Computed values

| compound | space group | system | method | remark | result | measured |
|---|---|---|---|---|---|---|
| Sc₂GaN₃ | #139 | - | PBEsol | - | crystal density 5.210 g/cm³; average nearest-neighbour interatomic distance 2.153 Å; length of lattice vector a 3.126 Å; lattice parameter c 13.15 Å; mean distance d_avg of the 6 nearest atoms from the Ga site 2.193 Å | - |
| SnOF₂ | #62 | - | r2SCAN+rVV10 | - | ¹¹⁹Sn Mössbauer quadrupole splitting ΔEQ 2.71 mm/s | - |
| Na₂Te | #225 | -2% [001] uniaxial strain | PBEsol on HSE06 bands + spin-orbit coupling | - | electron mobility averaged over all directions at 300 K 131.5 cm²/(V s); longitudinal electron mobility (parallel to stress, 300 K) 130.5 cm²/(V s); mean transverse electron mobility (⊥ to the loading axis, 300 K) 131.9 cm²/(V s) | - |
| beta-pyrochlore RbOs₂O₆ | - | - | r2SCAN+rVV10 | - | crystal density 7.29 g/cm³; decomposition energy (negative if stable) 5 meV per atom; cohesion energy 5.26 eV atom⁻¹; N(EF) 0.24 per eV per atom | - |
| K₂MnPt₃Se₆ | #166 | - | r2SCAN+rVV10 | - | crystal density 6.73 g/cm³; decomposition energy (negative if stable) 44 meV per atom; cohesion energy 4.09 eV atom⁻¹ | - |
| Th₂Al | #140 | (101) facet | PBE | - | surface energy γ 1.24 J/m² | - |
| NaClO2 | C2/c | - | r2SCAN+rVV10 | without LO-TO splitting | highest Γ-point phonon frequency 840 cm-1 | - |
| KCu₂S₂ | #139 | - | PBEsol | - | smallest principal value of the phonon-limited resistivity tensor at 300 K 33.30 μΩ-cm; ratio of the largest to the smallest principal resistivity 5.27; ρph(77 K) from Ziman's resistivity formula 7.34 μΩ-cm; relative temperature coefficient of the electron-phonon resistivity, d(ln ρ)/dT, at 300 K 0.37 % per K; Drude scattering time τ at 300 K 15.4 fs; DFT-PBEsol intraband plasma frequency 2.64 eV | - |
| HgHfO₃ | #167 | - | r2SCAN | - | theoretical smallest valence-to-conduction band separation at the same k-point 1.84 eV | - |
| w-BN | - | (101̄0) plane strained biaxially by -1% | non-SCC DFTB (tight binding) | - | lowest q = 0 optical phonon frequency ν_opt (minus sign if imaginary) 468.2 cm-1 | - |
| Fe2GeO5 | I41/amd | - | r2SCAN+U | - | crystal density 4.54 g/cm³ | - |
| rock-salt LiBr | Fm-3m | at 5 GPa | PET-OMAD-S (machine-learned potential) | - | Voigt–Reuss–Hill shear modulus 26.94 GPa; E_VRH 69.04 GPa; C11 97.56 GPa; C12 30.13 GPa; C44 23.18 GPa; Poisson's ratio (Hill) 0.281 | LiBr (Fm-3m) at ambient pressure: C12 18.7 GPa (300 K), Poisson's ratio 0.256 (298 K, isotropic value quoted from compiled elastic data); LiBr (NaCl structure, Fm-3m) at ambient pressure: Young's modulus 37.67 GPa (polycrystal, 298 K, Voigt-Reuss-Hill average of single-crystal constants, from single-crystal elastic constants); LiBr (NaCl type, Fm-3m) at ambient pressure: C11 39.2 GPa (single crystal, 300 K, adiabatic); LiBr (rock salt, Fm-3m) at ambient pressure: shear modulus 15.06 GPa (295 K, Hill average of single-crystal elastic constants, ultrasonic pulse), C44 19.1 GPa (single crystal) |